DFT results

r2SCAN predicts that amorphous Fe70B20Co10 (remark: a learned potential made the glass) has a phonon entropy at room temperature of 2.97 k_B per atom and a zero-point vibrational energy of 48.9 meV per atom.

r²SCAN+rVV10 predicts that a-AsSe (atomic ratio As:Se = 43:57) (remark: a learned potential made the glass) has a phonon entropy at room temperature of 5.03 k_B per atom and a zero-point vibrational energy of 26.2 meV per atom.

r²SCAN+U, harmonic predicts that Li4MoO5 (space group C2/c, No. 15) has a vibrational contribution to the entropy at T = 298 K from r2SCAN with a Hubbard U correction of 152 J/(mol K), a min ωph(q) over cell-doubling q (r2SCAN+U, < 0 if imaginary) of 65 cm^-1, a first phononic bandgap edge ratio f_upper/f_lower from r2SCAN+U (1 when there is no gap) of 1.01, a r2SCAN+U wavenumber of the highest optical mode at Γ excluding the non-analytical term of 839 cm^-1, a largest imaginary phonon frequency (r2SCAN+U, reported as negative, 0 if none) of 0 cm^-1 and a lowest q = 0 optical phonon wavenumber at the r2SCAN+U level (negative for an unstable mode) of 113 cm^-1.

r²SCAN+rVV10 predicts that HI8 (space group P-1, No. 2) has a crystal binding energy relative to isolated atoms of 1.47 eV per atom, a DOS at EF of 0.26 per eV per atom, an unrenormalised electronic heat capacity coefficient of 5.40 mJ/(mol K²), a crystal density of 4.85 g/cm³ and a SOC-corrected formation energy of 0.074 eV per atom.

r2SCAN gives As3GeNi4Y2 (space group P-4m2, No. 115) an E_above_hull of 57 meV per atom, a crystal binding energy relative to isolated atoms of 4.77 eV per atom, a DOS at EF of 0.45 per eV per atom, an unrenormalised electronic heat capacity coefficient of 10.6 mJ/(mol K²) and a crystal density of 7.48 g/cm³.

r2SCAN predicts that Pd6PtSi (space group R-3, No. 148) has an E_above_hull of 81 meV per atom, a crystal binding energy relative to isolated atoms of 4.61 eV per atom, a DOS at EF of 0.53 per eV per atom, an unrenormalised electronic heat capacity coefficient of 9.92 mJ/(mol K²), a crystal density of 11.76 g/cm³ and a SOC-corrected formation energy of -0.238 eV per atom.

r2SCAN predicts that LaRh2SnAs (space group P4/nmm) has an E_above_hull of 36 meV per atom, a crystal binding energy relative to isolated atoms of 5.13 eV per atom, a DOS at EF of 0.42 per eV per atom, an unrenormalised electronic heat capacity coefficient of 4.90 mJ/(mol K²), a crystal density of 8.75 g/cm³ and a SOC-corrected formation energy of -0.944 eV per atom.

r2SCAN gives Au6CrIn (space group P4/mmm, No. 123) an E_above_hull of 31 meV per atom, a crystal binding energy relative to isolated atoms of 3.39 eV per atom, a DOS at EF of 0.30 per eV per atom, an unrenormalised electronic heat capacity coefficient of 5.60 mJ/(mol K²), a crystal density of 15.75 g/cm³ and a SOC-corrected formation energy of -0.093 eV per atom.

r2SCAN gives Ir7Pt (space group Fm-3m, No. 225) an E_above_hull of 53 meV per atom, a crystal binding energy relative to isolated atoms of 6.89 eV per atom, a DOS at EF of 1.00 per eV per atom, an unrenormalised electronic heat capacity coefficient of 18.88 mJ/(mol K²), a crystal density of 22.32 g/cm³ and a SOC-corrected formation energy of 0.052 eV per atom.

r²SCAN+U gives FeSnSbO6 (space group P42nm) an isochoric heat capacity CV at T = 50 K of 16.2 J/(mol K), an isochoric heat capacity CV at T = 100 K of 58.5 J/(mol K), an isochoric heat capacity CV at T = 200 K of 126.0 J/(mol K), an isochoric heat capacity CV at T = 298 K of 164.7 J/(mol K), an isochoric heat capacity CV at T = 600 K of 205.2 J/(mol K) and an isochoric heat capacity CV at T = 1000 K of 216.9 J/(mol K).

r2SCAN gives Co6MoTi (space group Pmm2, No. 25) an E_above_hull of 95 meV per atom, a crystal binding energy relative to isolated atoms of 4.84 eV per atom, a DOS at EF of 0.80 per eV per atom, an unrenormalised electronic heat capacity coefficient of 15.12 mJ/(mol K²) and a crystal density of 8.69 g/cm³.

r2SCAN gives Mg3Cu4Ga2 (space group C2/m) an E_above_hull of 94 meV per atom, a crystal binding energy relative to isolated atoms of 3.07 eV per atom, a DOS at EF of 0.24 per eV per atom, an unrenormalised electronic heat capacity coefficient of 5.04 mJ/(mol K²) and a crystal density of 5.39 g/cm³.

r2SCAN gives DyAgPb (space group P63mc) (remark: 4f levels left out) an E_above_hull of 0.0 meV per atom, a DOS at EF of 0.13 per eV per atom, an unrenormalised electronic heat capacity coefficient of 0.90 mJ/(mol K²), a crystal density of 10.75 g/cm³ and a SOC-corrected formation energy of -0.521 eV per atom.

r²SCAN+DMFT at 600 K with a fixed double counting predicts that G-phase Co16Ge7Nb6 has a magnetic-ion PDOS normalized to the total DOS at the poorer DMFT gap edge (0 when the gap is absent or determined by a wide band) of 0.00 % and an electronic heat capacity coefficient by DMFT of 107.0 mJ/(mol K²).

PET-OMAD-S (machine-learned potential) gives platinum ditelluride (PtTe2) (space group Pa-3, No. 205) a frequency of the lowest Γ-point optical mode (negative values denote imaginary frequencies) of 40.38 cm^-1, an average linear thermal expansion coefficient at room temperature of 9.342 ppm/°C, a Grüneisen constant γ at room temperature of 1.625, a CP(T = 300 K) of 74.10 J/(mol K) and a 298.15 K entropy of 138.51 J/(mol K). Measurements on PtTe2 (Cd(OH)2 type, P-3m1) find a linear thermal expansion coefficient of 5.8 10⁻⁶/K (powder, along a, 293 to 1143 K, high-temperature X-ray diffraction). Measurements on PtTe2 (P-3m1) find a standard entropy of 122 J/(mol K) (298.15 K, relaxation and adiabatic calorimetry from 2 K). Measurements on PtTe2 (moncheite, P-3m1) find a heat capacity of 75.4 J/(mol K) (298 K).

PET-MAD, harmonic, on a structure that the potential relaxed and DFT didn't predicts that Ca3NbO5 (space group P21/c, No. 14) has an upper-to-lower edge frequency ratio of the lowest phonon band gap (machine-learning potential, 1 if no gap) of 1.06, a vibrational zero-point energy calculated with a machine learning force field of 59.6 meV per atom and a harmonic lattice entropy at 298 K from ML force field phonons of 174.6 J/(mol K).